Task: estimate the r2SCAN result for Mg3Rh2IrSn3 (P-62m).
Answer: energy above hull 92 meV/atom, cohesive energy 4.07 eV/atom, states at Fermi level 0.41 per eV per atom, unenhanced Sommerfeld coefficient 8.82 mJ/(mol K²), density 8.68 g/cm³ and formation energy with spin-orbit coupling -0.404 eV/atom

Q: What does r2SCAN+DMFT at 600 K with a fixed double counting give for marcasite cobalt disulphide (CoS2) (double counting: fixed, bands: r2scan, kelvin: 600)?
A: The magnetic ions' share of the states at the poorer edge of the gap by DMFT, taken as 0 if there is no gap or a wide band sets it is 0.00 % and the electronic heat capacity coefficient by DMFT is 22.5 mJ/(mol K²).
In the lab, CoS2 (pyrite, Pa-3) shows a Sommerfeld coefficient of 21 mJ/(mol K²) (single crystal).

Task: estimate the self-consistent phonons (a learned potential corrected by r2SCAN, on DFT's structure as the potential relaxed it when warm) result for beta-silver gallate (AgGaO2).
Answer: temperature from which it is stable by SCPH in a potential corrected to r2SCAN 0.0 K, anharmonicity σ, without zero-point motion, at 300 K by SCPH in a potential corrected to r2SCAN 0.24, static frequency of the softest mode that doubles the cell at 300 K by SCPH in a potential corrected to r2SCAN 31 cm⁻¹, static frequency of the lowest optical mode at Γ at 300 K by SCPH in a potential corrected to r2SCAN 41 cm⁻¹, lowest static frequency in the superlattice at 300 K by SCPH in a potential corrected to r2SCAN 31 cm⁻¹ and vibrational entropy at 300 K by SCPH in a potential corrected to r2SCAN 109.6 J/(mol K)

Task: estimate the r2SCAN result for ZrTaMo2 (Fm-3m).
Answer: lowest optical phonon at the zone centre (negative if imaginary) 172.3 cm⁻¹, mean linear thermal expansion coefficient at 300 K 6.949 10⁻⁶/K, mean Grüneisen parameter at 300 K 1.756, heat capacity at constant pressure at 300 K 99.16 J/(mol K) and entropy at 298.15 K 139.60 J/(mol K)

Task: estimate the PBEsol+DMFT result for Sc6IrCo5 (Cmmm) (+1.5% uniaxial strain along [001]).
Answer: electronic heat capacity coefficient γ 19.27 mJ/(mol K²)

Q: What does r2SCAN, quasi-harmonic to first order, at constant pressure, with the electrons' part, if any give for Co3Ni7 (C2/m)?
A: The heat capacity at constant pressure at 300 K by r2SCAN is 240 J/(mol K).

Task: estimate the PBEsol, quasi-harmonic to first order, at constant pressure, with the electrons' part, if any result for B20 cobalt monosilicide (CoSi) (P2_13).
Answer: heat capacity at constant pressure at 300 K by PBEsol 43.4 J/(mol K)
As measured, it has a heat capacity of 10.6 cal/(mol K) (293 K).

Task: estimate the PBEsol+DMFT result for Mn3P (I-4).
Answer: electronic heat capacity coefficient γ 26.840 mJ/(mol K²)
Experimentally, Mn3P (I-4) has a Sommerfeld coefficient of 104 mJ/(mol K²).